We ran r²SCAN on MgB2C2 [Cmce] (at 600 K) and found that its cubic forces at classical thermal displacements percent of harmonic is 14, its four phonon percent of heat carrying phonons scattering is 8 and its tunnelling percent of conductivity is 16.
When Al1 Au2 Mg1 Zn1 [P3m1, No. 156] is calculated with r²SCAN, the bulk modulus is 100 GPa.
Experiment gives BiPO4 (P21/c) a band gap of 3.92 eV (powder, diffuse reflectance). We ran r2SCAN + spin-orbit coupling on monazite-type BiPO4 and found that its r2SCAN gap with the coupling is 3.74 eV.
We ran r2SCAN+U on Sr3LaMn4O10 [Pm] and found that its magnetic moment is 0.01 μB/atom.
When Rb2HgO2 [I4/mmm] is calculated with r²SCAN, the electron mass (in the ab plane) is 0.96 m_e and the electron mass (along c) is 1.6 m_e.
We ran r2SCAN, with independent particles on Be2 Mn1 [P63/mmc, No. 194] and found that its film's extinction coefficient k at 193 nm is 1.79, its film's refractive index n at 193 nm is 1.77 and its thickness for an optical density of 3 at 193 nm is 60 nm.
We ran r2SCAN+rVV10 on Gd1 Sb3 Sr3 [Cc, No. 9] and found that its energy above hull is 0.0 meV/atom, its cohesive energy is 3.94 eV/atom, its density is 5.60 g/cm³ and its formation energy with spin-orbit coupling is -1.302 eV/atom.
When La2O2(CO3) [C2/c] is calculated with r²SCAN, the distance to the next valence band is 0.00 eV.
We ran r²SCAN on As1 Cs1 H2 O4 [Fdd2, No. 43] (at 300 K) and found that its lattice thermal conductivity within one 100 nm grain (a) is 1.7 W/(m K), its lattice thermal conductivity within one 100 nm grain (b) is 1.6 W/(m K) and its lattice thermal conductivity within one 100 nm grain (c) is 0.71 W/(m K).
We ran HSE06 + spin-orbit coupling on positive charge carriers (holes) in As1 Mg1 S3 [C2/m, No. 12] and found that its Seebeck coefficient at 600 K (doping 1e+18 per cm³) is 787 μV/K, its Seebeck coefficient at 600 K (doping 1e+19 per cm³) is 588 μV/K, its Seebeck coefficient at 600 K (doping 1e+20 per cm³) is 390 μV/K and its Seebeck coefficient at 600 K (doping 1e+21 per cm³) is 194 μV/K.
When electrons in InSnSbSe [R3m] is calculated with HSE06 + spin-orbit coupling, the highest power factor over relaxation time (300 K) is 1.4 ×10¹⁰ W/(m K² s), the highest power factor over relaxation time (600 K) is 4.6 ×10¹⁰ W/(m K² s) and the highest power factor over relaxation time (900 K) is 9.8 ×10¹⁰ W/(m K² s).
When ordered Nb2BSn0.5Ge0.5 [P-6m2, No. 187] is calculated with GGA-PBEsol, the lowest optical phonon at the zone centre (negative if imaginary) is 90.20 cm⁻¹, the resistivity from phonons at 300 K (in the basal plane) is 27.04 μΩ cm, the resistivity from phonons at 300 K (along c) is 29.86 μΩ cm, the electron-phonon coupling constant λ is 0.348 and the electrons' mean free path at 300 K is 6.385 nm.